Simulation summary

According to HSE06, Cs2NaPuF6 (space group Fm-3m, #225) has a calculated band-gap energy of 4.08 eV. At the r2SCAN level, CrFe<sub>8</sub>Sb<sub>8</sub>Ta<sub>7</sub> (space group F-43m) shows a maximum local moment m<sub>max</sub> of 2.93 Bohr magnetons, a volume magnetization μ<sub>0M</sub> of 0.03 T, an abs(P(E<sub>F</sub>)) of 100 % and an energy gain of the FM state over the most stable alternative spin configuration of 4 meV per magnetic atom. According to r2SCAN, CuK<sub>4</sub>O<sub>2</sub>RbSe (space group P4/mmm) has a lowest Γ-point phonon frequency excluding acoustic modes (imaginary reported as negative) of 58.15 1/cm, a mean high-frequency relative permittivity of 3.090 and a zero-frequency electronic refractive index (directional average) of 1.758. At the PBEsol level, indium niobate (space group C2/m) (remark: without LO-TO splitting) shows a maximum zone-center phonon frequency (no LO-TO splitting) of 882 1/cm. As measured, InNbO4 (P2/c) has a highest zone-centre phonon of 817 cm⁻¹ (powder, Raman spectroscopy). According to r2SCAN, Hf<sub>2</sub>Ir<sub>2</sub>La (space group I4/mmm) has a superconducting Tc (mu* = 0.10) of 1.0 K and a superconducting Tc (mu* = 0.16) of 0.27 K. According to r²SCAN+U shifted to the HSE06 gap, BaTi6O11 (space group Cmc21) has a calculated onset energy in excess of the band gap E<sub>g</sub> of 0.08 eV, a direct-transition absorption onset at α = 10 × 10⁴ cm⁻¹ of 1.69 eV, a direct absorption coefficient at 589 nm of 35 per μm and a limiting efficiency of a 0.5-micrometre-thick solar cell based on the direct absorption spectrum of 30.8 %. According to r2SCAN, C<sub>2</sub>GaMo<sub>4</sub>Si (space group P-6m2) has a 3p orbital population per Si atom (occupied states) of 2.7, a silicon 3p band centre (filled states only, Fermi level at zero) of -4.15 eV, a 2p orbital population per C atom (occupied states) of 3.1 and a carbon 2p band centre (filled states only, Fermi level at zero) of -5.79 eV. According to r²SCAN with HSE06's shift, amorphous Sn73W19In8 oxide (remark: a learned potential made the glass) has a calculated E<sub>g</sub> (Tauc) of 3.034 eV and a n(633 nm) of 2.018.